* Mg<sub>4</sub>Pd<sub>2</sub>Zn (P4/mmm): r²SCAN shear modulus 27.2 GPa, Young's modulus 72.5 GPa, Poisson ratio 0.33, density 4.91 g/cm³, hydrostatic bulk modulus 71.6 GPa, universal anisotropy index 0.92
* SrMn(PO4)2 (P-3): r²SCAN+U shear modulus 49.7 GPa, Young's modulus 119 GPa, Poisson ratio 0.20, density 3.90 g/cm³, hydrostatic bulk modulus 64.5 GPa, universal anisotropy index 0.64
* Ti<sub>3</sub>VCrMnC (F-43m): r²SCAN shear modulus 83 GPa, Young's modulus 205 GPa
* Ba<sub>2</sub>SiS<sub>4</sub> (Ama2): r²SCAN+rVV10 shear modulus 16.8 GPa, Young's modulus 43.7 GPa, Poisson ratio 0.30, density 3.65 g/cm³, hydrostatic bulk modulus 36.4 GPa, universal anisotropy index 0.11 [lab value: Ba2SiS4 (orthorhombic, Pnma): density 3.936 g/cm³ (single crystal, X-ray density)]
* CoFeTi<sub>4</sub>S<sub>8</sub> (P-1): r²SCAN shear modulus 54 GPa, Young's modulus 130 GPa
* orthorhombic LaTiO<sub>3</sub>: r²SCAN+rVV10 shear modulus 73 GPa, Young's modulus 191 GPa
* Ti<sub>2</sub>SbSe<sub>6</sub> (C2/m): r²SCAN+rVV10 shear modulus 17.4 GPa, Young's modulus 44.6 GPa, Poisson ratio 0.28, density 5.26 g/cm³, hydrostatic bulk modulus 27.9 GPa, universal anisotropy index 5.7
* Nb4SiB (P4/mcc): r²SCAN shear modulus 135 GPa, Young's modulus 335 GPa
* Mn<sub>2</sub>In<sub>2</sub>Ge (P-3m1): r²SCAN shear modulus 25 GPa, Young's modulus 67 GPa
* InVO4 (P-1): r²SCAN shear modulus 40 GPa, Young's modulus 105 GPa
* LaNi<sub>2</sub>GeSb (P4/nmm): r²SCAN+rVV10 shear modulus 42 GPa, Young's modulus 113 GPa
* CaMgPd<sub>2</sub>In<sub>4</sub> (Amm2): r²SCAN shear modulus 26.9 GPa, Young's modulus 72.0 GPa, Poisson ratio 0.34, density 7.04 g/cm³, hydrostatic bulk modulus 73.0 GPa, universal anisotropy index 0.67
* Pt<sub>6</sub>Cu<sub>5</sub>Si (Cmmm): r²SCAN shear modulus 65.0 GPa, Young's modulus 177 GPa, Poisson ratio 0.36, density 15.6 g/cm³, hydrostatic bulk modulus 217 GPa, universal anisotropy index 1.8
* KNbS4 (C2/c): r²SCAN+rVV10 shear modulus 10.4 GPa, Young's modulus 25.5 GPa, Poisson ratio 0.23, density 2.76 g/cm³, hydrostatic bulk modulus 11.6 GPa, universal anisotropy index 4.5
* zircon-type LuPO4 (I41/amd): r²SCAN shear modulus 75.7 GPa, Young's modulus 197 GPa, Poisson ratio 0.30, density 6.52 g/cm³, hydrostatic bulk modulus 158 GPa, universal anisotropy index 2.4 [lab value: shear modulus 73.3 GPa (Hill average of elastic constants measured by Brillouin scattering), Young's modulus 192.1 GPa (Hill average of elastic constants measured by Brillouin scattering), Poisson's ratio 0.31 (Hill average of elastic constants measured by Brillouin scattering), density 6.53 g/cm³, bulk modulus 169.3 GPa (Hill average of elastic constants measured by Brillouin scattering)]
* LiMgBeBC2 (Pmma): r²SCAN shear modulus 123 GPa, Young's modulus 288 GPa